First-principles data

Mg2MnTi2S6 (C2/m) by r2SCAN meta-GGA -> bulk modulus B_0 73 GPa
Fm-3m Rh(110) on P21/c Sr2B2O5(001) by r2SCAN+rVV10 with HSE06 band edges (remark: this method failed a lab check: a barrier's change between two metals on one substrate) -> n-type barrier height 2.49 eV, p-type barrier height 3.68 eV
CuBaO2 (P63/mmc) by r2SCAN meta-GGA -> d(log moment)/d(log volume) 0.10, modulus of hydrostatic compression 50.7 GPa; vs observed: CuBaO2 (Im-3m): bulk modulus 114 GPa
CdSnGeAsP (P1) by HSE06 + spin-orbit coupling -> intrinsic σ/τ along the most conductive axis at 300 K 0.84 ×10¹⁸ per Ω m s, intrinsic σ/τ along the most conductive axis at 600 K 3.3 ×10¹⁸ per Ω m s, intrinsic σ/τ along the most conductive axis at 900 K 6.9 ×10¹⁸ per Ω m s, undoped σ/τ along the second-best conducting axis at 300 K 0.53 ×10¹⁸ per Ω m s, undoped σ/τ along the second-best conducting axis at 600 K 2.2 ×10¹⁸ per Ω m s, undoped σ/τ along the second-best conducting axis at 900 K 5.2 ×10¹⁸ per Ω m s
amorphous Hf50Ta50 oxide by r2SCAN+rVV10 (remark: a learned potential made the glass; this method failed its lab check; its conductivities tend to be low) -> k_AF (T = 600 K) 0.931 W/(m·K)
ordered Hf0.5Ti0.5Sb0.5As0.5 (P-3m1) by r2SCAN meta-GGA -> N(E_F) 0.32 per eV per atom
Li7Mg (Fm-3m) by r2SCAN meta-GGA -> Li–Li nearest-neighbor distance 3.08 Å, Li–Mg nearest-neighbor distance 3.08 Å
Ni2ZrSnO6 (R3) by r2SCAN+U -> average electron effective mass 0.58 mₑ
Ir6TiZr5 (C2/m) by r2SCAN meta-GGA -> mean Zr Bader volume 12.8 Å3, mean Ti Bader volume 8.8 Å3, mean Ir Bader volume 23.3 Å3
Ba8Bi4O17 (P1) by r2SCAN meta-GGA -> single-crystal elastic constant C45 -2.5 GPa, single-crystal elastic constant C46 3.4 GPa, single-crystal elastic constant C56 0.6 GPa
Al5Cu2Nd (Immm) by r2SCAN meta-GGA -> modulus of rigidity 67 GPa, elastic modulus 164 GPa
BAl2N3 (Cc), +2% (100) biaxial strain by PET-MAD-S 1.6 (machine-learned potential) -> average volume per atom 9 Å^3/atom
ordered SnS0.25Se0.5Te0.25 (Cmmm) by PET-OMat-S (machine-learned potential) -> wavenumber of the lowest-lying optical phonon at the Brillouin zone centre (negative if imaginary) -40.06 1/cm
MgO (Fm-3m) by r2SCAN meta-GGA (remark: without LO-TO splitting) -> highest-frequency Γ mode without LO–TO splitting 399 1/cm; vs observed: highest zone-centre phonon 401 cm⁻¹ (rocksalt, powder, IR absorption)
SrNbP2O8 (C2/m) by r2SCAN meta-GGA -> strontium electric field gradient (V_zz) -7.10 ×10²¹ V/m², η_Q(Sr) 0.56, abs(C_Q) for Sr 52.4 MHz, highest pure quadrupole resonance frequency of strontium 8.50 MHz, niobium electric field gradient (V_zz) -9.51 ×10²¹ V/m², η_Q(Nb) 0.53
Hf3B2Bi (P63/mmc) by r2SCAN meta-GGA -> n(Bi 6p) per atom summed over filled states 3.4, Bi 6p-band center vs. E_F (occupied states) -3.10 eV
La3BO3S3 (P-1) by r2SCAN + spin-orbit coupling -> bandgap (r2SCAN, SOC included) 1.98 eV
PbBa4O6 (R-3c) by r2SCAN meta-GGA -> formation enthalpy -2.4 eV atom⁻¹
Rh4Ru (I4/m) by r2SCAN meta-GGA -> modulus of rigidity 177 GPa, elastic modulus 443 GPa, Poisson coefficient 0.25, crystal density 12.5 g cm⁻³, modulus of hydrostatic compression 294 GPa, universal elastic anisotropy index 0.27
ScNH3Br3(101) slab (P-1), H-terminated, with H and Br beneath by r2SCAN+rVV10 -> vertical relaxation of surface hydrogen (negative towards the centre of the slab) -0.01 Å
TiZrHf2N (P4/mmm) by r2SCAN meta-GGA -> reflectance dip wavelength 440 nm, dip reflectance 44 %
a-As–Se (47 at.% As and 53 at.% Se) by r2SCAN with HSE06's shift (remark: a learned potential made the glass; this method failed a lab check: Tauc gap, between like materials) -> calculated optical gap E_opt from Tauc extrapolation 1.510 eV
ordered PdTe1.6Se0.4 (Cm) by r2SCAN+rVV10 -> Drude plasma frequency 4.41 eV, rms electron group velocity at E_F 6.31 ×10⁵ m/s, product of resistivity and mean free path 17.3 ×10⁻¹⁶ Ω m², minimum plasma frequency 4.03 eV, ω_p,max 4.75 eV, electrical resistivity times electron mean free path (ρ·λ) for transport along the best axis 15.6 ×10⁻¹⁶ Ω m²
Cs3RbW2S8 (P-3m1) by r2SCAN+rVV10 -> occupied S 3p band center relative to the valence band maximum -1.58 eV
Hg3B2O6 (R-3c), at a temperature of 300 K by r2SCAN+rVV10 -> lattice contribution to the thermal conductivity parallel to a 2.4 W/(m·K), κ_L,b 2.4 W/(m·K), lattice thermal conductivity along the c axis 1.4 W/(m·K)
W2FeLiO8 (C2/c) by r2SCAN+U -> lithium electric field gradient (V_zz) -0.02 ×10²¹ V/m², η_Q(Li) 0.81, abs(C_Q) for Li 0.019 MHz, highest pure quadrupole resonance frequency of lithium 0.011 MHz, iron electric field gradient (V_zz) 2.56 ×10²¹ V/m², η_Q(Fe) 0.46
C16H14CuO6 (P21/c) by HSE06 hybrid DFT -> calculated VBM–CBM gap 3.5 eV
ZrPdNiSn (F-43m), neutral Zr vacancy, 32-atom cell by MS-PBEl -> density of electronic states g(E) within roughly 0.4 eV on either side of the Fermi level 0.528 states/eV per atom
CuInTeS (I212121) by Boltzmann equation in r2SCAN+rVV10 -> proportion of κ_L due to wave-like phonon tunnelling at 300 K (Boltzmann equation, r2SCAN) 1.45 %, κ_L anisotropy (max/min) at 300 K from the r²SCAN phonon BTE 1.33, 300 K lattice thermal conductivity (LTC) in the lowest-κ direction from r2SCAN Boltzmann transport calculations 4.57 W/(m·K), mean relative phonon linewidth at 300 K (dispersion-corrected r2SCAN) 1.9 %, BTE-calculated mean phonon thermal conductivity κ_ph at 300 K using the r²SCAN functional 5.48 W/(m·K)
AgOsP2O8 (C2/m) by r2SCAN meta-GGA -> magnitude of the Os spin magnetic moment with spin-orbit coupling 1.21 μB
Ba2Pt3O8 (R-3m) by r2SCAN meta-GGA -> constant-volume specific heat capacity at 298 K 0.252 J/g·K
beta-Mo2Bi2O9 by RPBE -> low-frequency dielectric constant 39; vs observed: static permittivity 38 (ceramic, at microwave frequency)